compound & symmetry & functional & remark & result & experiment \\
\hline
MgTa2O6 & C2/m & PET-OMAD-S (machine-learned potential) & - & bulk modulus 114 GPa & MgTa2O6 (P42/mnm): bulk modulus 205.8 GPa (powder, high-pressure synchrotron X-ray diffraction) \\
CsLiCd3O4 & Cm & DFT (r2SCAN) & - & energy above hull 15 meV/atom; cohesive energy 3.23 eV/atom; density 6.25 g/cm³ & - \\
Cs2MgSnCl6 & Fm-3m & PET-MAD-S 1.6 (machine-learned potential) & - & shear modulus (Hill average) 15.18 GPa; Young's modulus (Hill average) 38.77 GPa; elastic constant C11 57.00 GPa; elastic constant C12 15.06 GPa; elastic constant C44 12.20 GPa; Poisson's ratio (Hill average) 0.278 & - \\
Sr3Mg2 & P4/mbm & DFT (r2SCAN) & - & bulk modulus 18 GPa & - \\
ZnRh3O6 & Cmmm & DFT (r2SCAN) & - & absorption of a small sphere in water (400 to 700 nm) 12 μm²/μm³; absorption of a small sphere in water (700 to 1350 nm) 13 μm²/μm³ & - \\
Ba3Y & Pmm2 & DFT-LDA & - & volume 44.1 Å³/atom & - \\
Pt2PdZn4 & I4/mmm & PET-OMAD-S (machine-learned potential) & without LO-TO splitting & highest zone-center phonon 242 cm-1 & - \\
CuAgZn4 & P4/mmm & DFT (r2SCAN) & - & unscreened plasma energy of free electrons 8.78 eV; least unscreened plasma energy over polarisations 8.42 eV; lowest plasmon 11.93 eV; plasmonic quality −ε1/ε2 at 633 nm 0.40; sunlight absorbed by an opaque piece 24 %; daylight through a 10 nm film 19 % & - \\
Mg5Au & Cmcm & DFT (r2SCAN) & - & volume 21.2 Å³/atom & - \\
CaYb(CN2)Br2 & Cm & DFT (r2SCAN) & - & energy above hull 6 meV/atom; cohesive energy 4.96 eV/atom; density 4.90 g/cm³; formation energy with spin-orbit coupling -1.521 eV/atom & - \\
Li2Ti3O6 & Fdd2 & r2SCAN+U & - & largest atomic moment 0.64 μB; magnetisation 0.21 T; lead of parallel spins over the best other order 5 meV per magnetic atom & - \\
CsK2PuI6 & R3 & r2SCAN+rVV10 shifted to the HSE06 gap & - & onset of direct absorption at 1 per μm 4.03 eV; calculated onset above band gap 1.06 eV; onset of direct absorption at 10 per μm 5.35 eV; direct absorption at 589 nm 0.00 per μm; efficiency of an ideal solar cell 0.5 μm thick by direct absorption 0.6 % & - \\